Formula; Space group; System; measured; Functional; Remark; Result
C9H13N5S2; No. 2; -; -; r²SCAN+rVV10; -; "C44 3.4 GPa; C55 14.0 GPa; C66 7.3 GPa; C14 -0.3 GPa; C15 13.3 GPa; C16 -1.5 GPa"
cubic antiperovskite Ca3SnO; -; (110) biaxial strain, ε = -0.75%; unstrained Ca3SnO (Pm-3m): volume = 22.59 Å³/atom (diffraction); WC; -; cell volume per atom 21.6 Å^3/atom
MoTe2; P63mc; sheet, 3 layers; MoTe2 (P63/mmc): surface ionisation energy = 4.9 eV ((0001) face, photoemission); DFT-HSE06; -; E_vac − E_VBM 5.13 eV
Cu3TaTe3Se; R3m; holes; -; HSE06 with spin–orbit coupling; -; "maximum power factor per unit relaxation time (PF/τ) for Seebeck magnitudes ≥ 100 μV/K at 300 K 2.5 ×10¹⁰ W/(m K² s); maximum power factor per unit relaxation time (PF/τ) for Seebeck magnitudes ≥ 100 μV/K at 600 K 10 ×10¹⁰ W/(m K² s)"
ScMoN3; No. 40; (100) biaxial strain, ε = +1.5%; -; MACE-MPA-0 (machine-learned potential); -; lowest zone-center optical phonon frequency (negative if imaginary) 86.44 cm-1
KLiSnS2; No. 12; -; -; MS2; -; hole effective mass mh* harmonically averaged over directions 1.986 m0
Na3In3VCl8; No. 166; -; -; r²SCAN with spin–orbit coupling; -; "magnetic anisotropy constant K -0.0011 MJ/m³; magnetocrystalline energy -0.0027 meV per magnetic atom; spin-only magnetisation 0.09 T"
PdRe2O8; No. 147; -; -; DFT-HSE06; -; theoretical band gap Eg 2.80 eV
Ta4WMo; No. 123; -; -; DFT-r2SCAN; -; "ΔSC 0.51 meV; relative spread of the superconducting gap 78 %; λL 38 nm; SC coherence length (ξ) 140 nm; γ (with electron-phonon mass enhancement) 22 mJ/(K² mol of formula units); spin-summed Fermi-level DOS 0.93 per eV per atom"
Zr2PdCu; P4/mmm; +2% uniaxial strain along [110], other dimensions held; -; DFT-PBEsol; -; "density of electronic states g(E) within roughly 0.2 eV on either side of the Fermi level 1.081 states/eV per atom; Fermi velocity averaged over the Fermi surface 3.412 10⁵ m/s; E_strained − E_unstrained 3.996 meV per atom; tension-positive uniaxial stress 3.725 GPa"
Mg14FeVO16; No. 123; -; -; r²SCAN+U; -; "C11 314 GPa; C12 92.9 GPa; C13 95.6 GPa; C33 324 GPa; C44 135 GPa; C66 137 GPa"
SrTeO3; P21/c; (100) surface, ending in O over Te; -; DFT-r2SCAN; -; directionally averaged tensile surface stress 0.8 N/m
Mo15As11; Cm; (101) surface, slab: large; -; RPBE; -; "Ead of N using RPBE -1.07 eV; Ead of O using RPBE -0.99 eV; ΔE_N* − ΔE_O* (RPBE) -0.08 eV"
Na2CaI4; No. 65; -; -; r²SCAN+rVV10; -; formation energy per atom -1.64 eV/atom
Zn4TeS3; R3m; temperature: 300, grain: 20, mass of: Zn, mass: 112.4; -; Boltzmann equation in r²SCAN+rVV10, with Zn's mass set to 112.4; -; "relative coherence contribution to the lattice thermal conductivity at 300 K (BTE, r2SCAN, one element's mass changed) 2.00 %; four-phonon contribution to the total scattering rate of heat-carrying phonons at 300 K with one element's mass modified (BTE, r2SCAN) 16.0 %; phonon mean free path at 50% cumulative lattice thermal conductivity at 300 K (BTE, r2SCAN, one element's mass changed) 183.7 nm; κL along a at 300 K (BTE, r2SCAN, one element's mass modified) 11.85 W/m·K; κL along b at 300 K (r2SCAN, phonon BTE, modified mass for one element) 11.85 W/m·K; lattice thermal conductivity along the c axis at 300 K (BTE, r2SCAN, one element's mass modified) 9.54 W/m·K"
ScInS2; No. 194; -; -; DFT-r2SCAN; -; hole effective mass mh* harmonically averaged over directions 0.298 m0
Ag5Co3F12; P-62m; -; -; r²SCAN+U; -; net spin moment 0.50 μB per atom
Rb2Pd2NpSe4; No. 12; -; -; r²SCAN+rVV10; -; formation energy per atom -1.13 eV/atom
GdScGe2O7; No. 5; -; -; DFT-HSE06; -; theoretical direct gap Eg^dir 5.78 eV
Hf4MoPd3; No. 123; -; -; DFT-r2SCAN; -; "unscreened free-electron (Drude) plasma energy 4.89 eV; minimum unscreened plasma energy over polarizations 4.46 eV; lowest plasmon frequency 12.01 eV; plasmonic figure of merit −ε′/ε″ at 633 nm 0.29; opaque-surface solar absorptance α_sol 39 %; visible light transmission (VLT) through a 10 nm film 34 %"
scandium sesquitelluride; No. 70; holes; -; r²SCAN with spin–orbit coupling; The undoped crystal's own electrons and holes change the coefficient by 10 μV/K or more up to 10¹⁹ per cm³ at 300 K, up to 10²⁰ at 600 K and up to 10²⁰ at 900 K, and the second set's often at heavier doping and lower temperature too. Those values, of which some even have their sign reversed, hang on the overlap, and on giving electrons and holes the same relaxation time. r2SCAN can close a real gap. HSE06 gives these bands a gap of 0.26 eV; "Seebeck coefficient at 300 K and a carrier concentration of 1e+18 cm⁻³ -13 μV K⁻¹; Seebeck coefficient at 300 K and a carrier concentration of 1e+19 cm⁻³ 26 μV K⁻¹; Seebeck coefficient at 300 K and a carrier concentration of 1e+20 cm⁻³ 53 μV K⁻¹"
manganese hydrazinium sulfate; No. 2; -; -; r²SCAN+U+rVV10; -; "C45 1.1 GPa; C46 3.9 GPa; C56 4.3 GPa"
Y3As2S; No. 71; -; -; DFT-r2SCAN; -; "superconducting Tc (mu* = 0.10) 0.00 K; superconducting Tc (mu* = 0.16) 0.00 K"
In3NAs2; No. 156; (10-10) biaxial strain, ε = -1%; -; DFT-r2SCAN; -; lowest zone-center optical phonon frequency (negative if imaginary) 34.97 cm-1
holmium manganite; No. 62; -; -; r²SCAN+U shifted to the HSE06 gap; 4f levels left out; "theoretical excess of the optical onset over the energy gap 0.77 eV; direct absorption onset at α = 10 μm⁻¹ 2.95 eV; direct absorption coefficient at 589 nm 0.019 per μm; ideal PCE at 0.5 μm absorber thickness (direct transitions only) 6.5 %"
tetragonal NiSi3P4(102) on top of cubic ZnS(110); -; -; -; r²SCAN+rVV10 with HSE06 band edges; -; "valence band discontinuity ΔEv (positive if higher in NiSi3P4) 1.93 eV; conduction band discontinuity ΔEc (positive if higher in NiSi3P4) -0.56 eV"
BaPdPtO6; No. 149; -; -; DFT-r2SCAN; -; VB1–VB2 splitting in the spin channel of the VBM 0.01 eV
KV(SO4)2; No. 148; -; -; r²SCAN+U; -; "O c-axis RMS displacement at 298 K 0.138 Å; √⟨u_⊥c²⟩ of O at 298 K 0.107 Å"
TiTa2Mo3; No. 123; -; -; DFT-PBEsol; -; cell volume per atom 16.0 Å^3/atom
ZrPd; Pmma; -; -; DFT-r2SCAN; -; "interband contribution to ε2 at 3 eV 9.9; interband contribution to ε2 at 5 eV 11"
Sn2PbSi5; No. 111; -0.75% axial strain in the [001] direction; -; PET-MAD-S 1.6 (machine-learned potential); without LO-TO splitting; maximum zone-center phonon frequency (no LO-TO splitting) 424 cm-1
Y2Cu4AlSi3; No. 115; -; -; DFT-r2SCAN; -; ρλ figure of merit along the worst transport axis 19.0 ×10⁻¹⁶ Ω m²